Computed values

At the r2SCAN level, 10^18 cm⁻³ P-doped GaSe from growth at 500 °C and anion share 0.75 shows a log10 p (cm^-3) of 16.95, an acceptor level above the valence band maximum of 0.193 eV, a base-10 logarithm of the compensating charge per cubic centimeter of 12.52 and a μ − μ_sat of 0.458 eV.
At the SCAN level, C4NbTa2V (No. 123) (remark: doubtful: it includes the strain energy of another functional's geometry) shows a formation energy per atom of -0.54 eV atom⁻¹.
At the PBEsol+SOC level, WTaAl2 (P4/mmm) (on the lattice of TiTaAl2) shows a D(E) averaged from about 0.2 eV below to about 0.2 eV above EF of 0.654 states/eV per atom and an average Fermi velocity of 4.385 10⁵ m/s.
At the r2SCAN+U level, IrVO4 (Cmcm) shows a volumetric mass density of 6.88 g/cm^3 and an energy relative to competing phases of 64 meV atom⁻¹.
At the r2SCAN+rVV10 level, Li4Si3Zn (No. 156) shows a V/N of 15.2 Å³/atom.
At the PET-OMAD-S (machine-learned potential) level, N2NbZr (No. 187) shows a V/N of 11.0 Å³/atom.
At the r2SCAN+rVV10 level, the Ba5Ge3H (112) surface (No. 140) (alternative termination) shows a specific surface energy of 0.70 J/m².
At the r2SCAN+rVV10 level, BiBr4La3O4 (No. 25) shows a net magnetization of 0.00 μ_B/atom.
According to GGA-PBE, Cs3NbSe4 (No. 217) has a formation energy per atom of -1.14 eV atom⁻¹.
According to r2SCAN with spin-orbit coupling, Br4PoZn3 (No. 1) has a r2SCAN spin splitting at the valence band maximum of 73 meV, an αR (VBM, r2SCAN) of 0.56 eV Å, a single-axis spin fraction at the valence band edge in r²SCAN of 79 %, an overall proportion of VBM spin polarization along one axis from r2SCAN of 74 % and a CBM spin splitting (r2SCAN) of 56 meV.
According to r²SCAN, AgTi2 (No. 139) has a volumetric mass density of 6.60 g/cm^3, an energy relative to competing phases of -6 meV atom⁻¹, an E_coh per atom of 4.12 eV atom⁻¹ and an electronic density of states at the Fermi level N(EF) of 0.54 per eV per atom.
At the PW91 level, Al2RhTi (No. 156) (in the unit cell of TiAgAl2) shows a D(E) averaged from about 0.2 eV below to about 0.2 eV above EF of 0.893 states/eV per atom and an average Fermi velocity of 2.561 10⁵ m/s.
At the r²SCAN level, Pt4Ru4Sb (No. 65) shows a shear modulus of elasticity of 111.6 GPa and a Young's modulus E of 289 GPa.
At the PBEsol, Reuss's bound at 300 K level, P2Pd2Tb (No. 139) shows a BR (300 K, PBEsol) of 141.7 GPa.
At the GGA-PBEsol level, ZnHg3Te4 (P-43m) shows a volumetric mass density of 7.421 g/cm^3, an average nearest-neighbor distance ⟨dNN⟩ of 2.715 angstrom, a cell length a of 6.411 angstrom, a mean Zn–neighbor distance (4 nearest neighbors) of 2.653 angstrom and a mean Hg–neighbor distance (4 nearest neighbors) of 2.819 angstrom.
According to r²SCAN, CrFeP2 (No. 11) has a net magnetization of 0.00 μ_B/atom.
At the HSE06@PBE level, Al4AsPSb2 (No. 121) shows a computed minimum direct energy gap of 1.264 eV.
At the r2SCAN+rVV10 level, Ti3NiN (I4/mcm) shows a highest plasma frequency ωp in any direction of 3.23 eV and a maximum-to-median ratio of the three principal plasma frequencies of 1.6.
According to r2SCAN, averaged at 300 K, kesterite-type Cu2GeSe4Zn has a mean hole effective mass mh* of 0.61 m0.
According to PW91, AsIn3NSb (No. 156) (under biaxial strain of +1.6% in the (0001) plane) (remark: doubtful: it includes the strain energy of another functional's geometry) has an energy relative to the unstrained structure of -4.866 meV atom⁻¹.
According to GGA-PBEsol, Li2O (Fm-3m) has a V/N of 8.0 Å³/atom. Experiment gives it a volume of 8.22 Å³/atom (diffraction).
According to r²SCAN, BiFeO3 (No. 9) has a V/N of 13.5 Å³/atom. Experimentally, BiFeO3 (R3c) has a volume of 12.40 Å³/atom (10 K, diffraction).
According to r²SCAN, BMnNb (No. 189) has a volumetric mass density of 7.97 g/cm^3, an E_coh per atom of 5.78 eV atom⁻¹ and an electronic density of states at the Fermi level N(EF) of 0.397 per eV per atom.
At the r²SCAN level, NbWSi4 (P4/mmm) shows an out-of-plane (c-axis) ρλ product of 57.26 10⁻¹⁶ Ω m², a VRH Poisson's ratio of 0.168, a polycrystalline longitudinal elastic wave velocity vl of 7.554 km s⁻¹, a transverse sound velocity vt of the polycrystalline aggregate of 4.772 km s⁻¹ and a θD from the mean sound velocity of 648.9 K.
At the r²SCAN level, pyrochlore Nd2O7Ti2 (remark: 4f moments left out) shows a net magnetization of 0.00 μ_B/atom.
At the r²SCAN level, InMo6S8 Chevrel phase shows a volumetric mass density of 5.65 g/cm^3, an energy relative to competing phases of 13 meV atom⁻¹, an E_coh per atom of 4.76 eV atom⁻¹ and an electronic density of states at the Fermi level N(EF) of 0.48 per eV per atom.
According to GGA-PBEsol, Au (+3% biaxial strain in (110), no Poisson relaxation) (remark: doubtful) has an energy relative to the unstrained structure of 31.16 meV atom⁻¹.
According to r²SCAN, LiNaPt2 (No. 44) has a net magnetization of 0.00 μ_B/atom.
According to GGA-PBE, Al (No. 141) has a D(E) averaged from about 0.2 eV below to about 0.2 eV above EF of 0.487 states/eV per atom and an average Fermi velocity of 13.93 10⁵ m/s.
At the r²SCAN level, Li19Na9O28Si7 (No. 1) shows a formation energy per atom of -2.44 eV atom⁻¹.
At the PBE+SOC level, AuCu3-type In3Y (No. 221) (under biaxial strain of +0.5% in the (001) plane) shows a D(E) averaged from about 0.2 eV below to about 0.2 eV above EF of 0.450 states/eV per atom and an average Fermi velocity of 6.987 10⁵ m/s.
According to HSE06, Be2C2Hf (No. 164) has a volumetric mass density of 8.01 g/cm^3 and an energy relative to competing phases of 58 meV atom⁻¹.